Calculated properties

monoclinic CsMnInI4 (P2_1/m, monoclinic) / r²SCAN+U+rVV10 / average manganese spin moment with its induced spin polarisation included: 5 μ_B
monoclinic Mg6Se5S (C2/m, monoclinic) / r²SCAN / CBM effective mass: 0.32 m_e
monolayer PtS2 on Ta(111) / r²SCAN+rVV10 (remark: the sheet didn't stay whole) / ideal work of separation (unrelaxed): 7.283 J/m^2 / interlayer distance: 1.015 Å / contact work function: 3.898 eV / sheet-induced vacuum level shift: 1.729 eV
tetragonal Pb2TiO4 (P4_2/mbc, tetragonal) / r²SCAN with independent particles and HSE06's gap, at long wavelengths / Δn(ω→0) in the IPA: 0.024 / index of refraction n(λ → ∞) at the independent-particle level: 2.38
tetragonal BaMg4Si3 (P4/mmm, tetragonal) / r²SCAN / interband contribution to ε_2 at 3 eV: 23 / interband contribution to ε_2 at 5 eV: 6.3
monoclinic Sr5Se2S2Te (Cm, monoclinic) / r²SCAN+D4 (remark: doubtful) / CBM effective mass: 0.40 m_e
tetragonal AgCuAl2Te4 (I-4, tetragonal), (110)-oriented surface, terminated by AgAlTe2 over CuAlTe, from the bulk band edges / r²SCAN+rVV10 / surface ionization potential (IP): 5.2 eV
orthorhombic disilicon dinitride oxide (Cmc2_1, orthorhombic), (V_Si + V_O) complex / HSE06 (remark: the host may rearrange around v_O–v_Si(+2); a lower state of v_O–v_Si(+2) may be missing) / (+2/0) CTL above the VBM: 1.96 eV / (+2/0) CTL below the CBM: 4.64 eV
Ru2IrO6 (P42/mnm), plane: (0 0 1), along: 1 0 0 / r²SCAN / theoretical shear strength of the (001) planes in the a direction: 36.5 GPa / shear strain at peak stress: 35 %
Sr2TiPt4Ga3 (P-4m2) / r²SCAN / D_calc: 10.2 g/cm³
KPuO2(NO3)3 (C2/c) / r²SCAN shifted to the HSE06 gap / E_onset (direct absorption, α = 1/μm): 4.30 eV / calculated energy difference ΔE (absorption onset minus band gap): 0.80 eV / E_onset (direct absorption, α = 10/μm): 4.82 eV / direct absorption coefficient at 589 nm: 0.00 per μm / maximum theoretical PV efficiency for a 0.5-micrometer-thick absorber (direct absorption only): 0.2 %
NiWO4 (P2/c) / r²SCAN+U / calculated direct band gap: 3.29 eV / calculated energy gap including spin-orbit interaction: 3.12 eV [experiment: band gap 3.0 eV (monoclinic wolframite, powder, 300 K, optical absorption); NiWO4 (P2/c): smallest direct gap 3.0 eV (nanostructure, UV-Vis-NIR absorbance)]
rhombohedral La2Co15Cu2 (R-3m, rhombohedral) / r²SCAN / volume magnetization μ_0M: 1.16 T / degree of spin polarisation at the Fermi energy: -56 %
potassium niobate/BaxCa1−xTiO3 (x = 0.5) interface, coherently strained to (001)-oriented SrTiO3 / a dielectric-dependent hybrid + spin-orbit coupling (remark: this method failed a lab check: barrier for electrons) / conduction band offset (Ba0.5Ca0.5TiO3 relative to KNbO3): 0.620 eV
cubic NiRu7 (Fm-3m, cubic) / SevenNet-0 (machine-learned potential) (remark: without LO-TO splitting) / highest phonon wavenumber at q = 0 (without LO–TO splitting): 240 cm-1
orthorhombic UAm2N4 (Pbam, orthorhombic) / r²SCAN / volume magnetization μ_0M: 1.35 T / degree of spin polarisation at the Fermi energy: 100 %
KNaTlCl3 (P21/m) / r²SCAN+rVV10 / Cl 3p-band center vs. VBM (occupied states): -1.49 eV
orthorhombic Tl2SnTeS5 (Cmc2_1, orthorhombic) / r²SCAN+rVV10 / formation energy from the elements: -0.3 eV atom⁻¹
trigonal W3MoS5Te3 (P3m1, trigonal), Sb_W (site 1 of 3), 1-in-9 replacement / rVV10 / substitution energy: 3.9 eV
monoclinic Ag2HgGeS3Se (Cm, monoclinic) / r²SCAN / formation energy from the elements: -0.3 eV atom⁻¹
rhombohedral Ru2Pt3 (R-3m, rhombohedral), (01-12)-oriented surface, terminated by Ru over Pt / r²SCAN / workfunction: 5.1 eV
monoclinic Cs5SnP3 (C2/m, monoclinic) / r²SCAN / lattice thermal conductivity along the most conductive direction at room temperature (BTE, r2SCAN): 0.37 W/(m K)
Ta6FeAl (Pm-3) / r²SCAN / formation energy from the elements: -0.1 eV atom⁻¹
orthorhombic KNa2YSi6O15 (Imma, orthorhombic), Ba_K / r²SCAN with HSE06 band edges (remark: further charges may be stable) / unpaired electron count at charge +1: 0.00 / unpaired electron count at charge 0: 1